| Compound | Space group | experimental value | Method | Remark | Formation energy from the elements [eV per atom] |
|---|---|---|---|---|---|
| Ca5SrSe6 | No. 12 | - | HSE06 | - | -2.21 |
| NiNdSb2 | No. 129 | - | r2SCAN | - | -0.81 |
| Pd5Ta | No. 12 | - | PBEsol | - | -0.42 |
| ScRh3 | Pm-3m | formation enthalpy = -206.8 kJ/mol (powder, direct synthesis calorimetry) | PBE+D3 | - | -0.63 |
| Mo3ZrHf2N6 | No. 189 | - | TPSS | - | -0.97 |
| AlIn5P2As4 | No. 99 | - | PBEsol | - | -0.05 |
| Li4AgNI2 | Immm | - | PET-MAD-S 1.6 (machine-learned potential) | - | -0.86 |
| Cd4ZnO5 | R3m | - | MACE-MPA-0 (machine-learned potential) | - | -1.19 |
| SiH4Se | No. 38 | - | r2SCAN+rVV10 | - | -0.12 |
| AlSr2HO3 | No. 107 | - | r2SCAN | - | -2.66 |
| AlZnLa | No. 46 | - | r2SCAN | - | -0.47 |
| ZnSr2SiS5 | No. 14 | - | r2SCAN | - | -1.61 |
| BiAg2LiSe4 | No. 82 | - | LDA | doubtful: it includes the strain energy of another functional's geometry | -0.20 |
| In3RhLa4 | No. 123 | - | r2SCAN | - | -0.64 |
| Ni2Mn2SbAs | No. 216 | - | r2SCAN | - | -0.38 |
| NiMnSe2 | No. 115 | - | optPBE-vdW | - | -0.31 |
| CaAl12Si4O27 | P-3 | - | r2SCAN+rVV10 | - | -3.29 |
| GaAl2NAs2 | Imm2 | - | r2SCAN | - | -0.60 |
| AuNb2C | No. 166 | - | r2SCAN | - | -0.47 |
| In4Sn4Bi3Sb | P-43m | - | BEEF-vdW | - | 0.09 |
| PbSnGe2Si8 | No. 1 | - | LDA | doubtful: it includes the strain energy of another functional's geometry | 0.11 |
| Sn2Ti6O | No. 164 | - | r2SCAN+rVV10 | doubtful: it includes the strain energy of another functional's geometry | -0.98 |
| ZnMgSi2P4 | No. 82 | - | r2SCAN | - | -0.45 |
| SrCd2S3 | No. 71 | - | r2SCAN+rVV10 | - | -1.34 |